First-principles data

* tetragonal NaAlSe$_2$ (I4/mcm): r²SCAN+rVV10 volume 22.6 Å³/atom [lab value: NaAlSe2 (C2/c): volume = 24.88 Å³/atom (diffraction)]
* Ir2Se2BrCl (Pmc21): r²SCAN+rVV10 magnetic moment 0.00 μB/atom
* trigonal AlBNP (P3m1), biaxial ε$_∥$ = +0.8%, (0001) plane: GGA-PBE energy relative to the unstrained cell 1.846 meV/atom, mean in-plane stress, positive in tension 3.256 GPa
* α-LiAlO2 (R-3m): PET-OMat-S (machine-learned potential) lowest optical phonon at the zone centre (negative if imaginary) 226.8 cm⁻¹, mean lattice thermal conductivity at 300 K 18.41 W/(m K), lattice thermal conductivity across the c axis at 300 K 23.03 W/(m K), lattice thermal conductivity along the c axis at 300 K 9.186 W/(m K), mean lattice thermal conductivity at 300 K with a single isotope of each element 18.88 W/(m K) [lab value: LiAlO2 (P41212): thermal conductivity = 13.5 W/(m K) (300 K, experimental value quoted from Ortiz et al.)]
* rhombohedral Ni$_3$Sn$_2$P$_2$ (R$\bar{3}$m): PW91 calculated band gap 0.00 eV
* tetragonal YScIn$_2$N$_4$ (P4mm): GGA-PBEsol (remark: doubtful) static dielectric constant 83.4
* orthorhombic CuFeO$_3$ (Imm2): r2SCAN meta-GGA magnetic moment 0.00 μB/atom
* monoclinic Hf$_2$Sn$_2$S$_7$Se (Cm), neutral missing S atom (site 4 of 5), 24-atom cell, chemical potentials of the pure elements: LAK (remark: doubtful: it includes the strain energy of another functional's geometry) formation energy 2.10 eV
* triclinic Ba$_5$Al$_{16}$S$_{29}$ (P1): HSEsol magnetic moment 0.00 μB/atom
* Li2O (Fm-3m), at 10 GPa: GW (G₀W₀@PBE) calculated band gap 7.71 eV [lab value: Li2O (Fm-3m) at ambient pressure: band gap = 8.0 eV]
* orthorhombic Lu$_2$S$_2$BrCl (Pmm2): r²SCAN+D4 volume 26.8 Å³/atom
* rhombohedral AgI$_2$ (R$\bar{3}$m): r²SCAN+rVV10 volume 39.7 Å³/atom
* cubic SrHg$_2$GeF$_6$ (Fm$\bar{3}$m): r2SCAN meta-GGA density 6.64 g/cm³, energy above competing phases 160 meV/atom, cohesive energy 3.69 eV/atom
* AlB2-type TaB$_2$ (P6/mmm), biaxial ε$_∥$ = -1%, (11$\bar{2}$0) plane: GGA-PBEsol lowest optical phonon at the zone centre (negative if imaginary) 415.0 cm⁻¹, electron-phonon coupling constant λ 0.809, electrons' mean free path at 300 K 7.284 nm
* monoclinic Sn$_3$Si$_2$C$_3$ (Pm): PET-MAD-S 1.6 (machine-learned potential) lowest optical phonon at the zone centre (negative if imaginary) 100.5 cm⁻¹
* monoclinic Pt$_2$S$_2$SeTe (Pm): GGA-PBE (remark: doubtful: it includes the strain energy of another functional's geometry) formation energy -0.30 eV/atom